hexagonal close-packed Lu: theory against experiment

C44: experiment: 26.8 GPa (295 K, measured values compiled by Hearmon); 26.79 GPa (hcp, single crystal, 300 K, adiabatic); 27.34 GPa (hcp, single crystal, 198 K); 27.74 GPa (hcp, single crystal, 147.4 K) | calculated: r²SCAN+D4 36.6 GPa; BLYP 28.9 GPa; rev-vdW-DF2 32.9 GPa; r2SCAN 27.71 GPa; vdW-DF3-opt2 33 GPa; PBE0 39.7 GPa; PET-OMAD-S (machine-learned potential) 22.01 GPa; PBEsol 34.34 GPa; PBE 30.7 GPa; HSE06 37.4 GPa; optB88-vdW 32.4 GPa; PBE+D3 33.9 GPa; LDA 36.4 GPa; PET-MAD-S 1.6 (machine-learned potential) 20.13 GPa
Heat capacity at 300 K: experiment: 26.9 J/(mol K) (heat capacity, hcp, 298 K); 27.1 J/(mol K) (heat capacity, hexagonal, 298 K); 6.4 cal/(mol K) (heat capacity, 298.15 K) | calculated: PET-OMAD-S (machine-learned potential) 24.8 J/(K mol Lu); PBEsol 25.85 J/(K mol Lu)
Band gap: experiment: 0 eV (a metal, no gap) | calculated: PBEsol 0.00 eV; PBE 0.00 eV; r²SCAN+SOC 0.00 eV; LDA (VWN) 0.00 eV; optB88-vdW 0.00 eV; PW91 0.00 eV; OFR2 0.00 eV; revPBE 0.00 eV; r2SCAN 0.00 eV; PBE+D3(BJ) 0.00 eV; HSE06 0.00 eV; r²SCAN+D3(BJ) 0.00 eV; LDA 0.00 eV; SG4 0.00 eV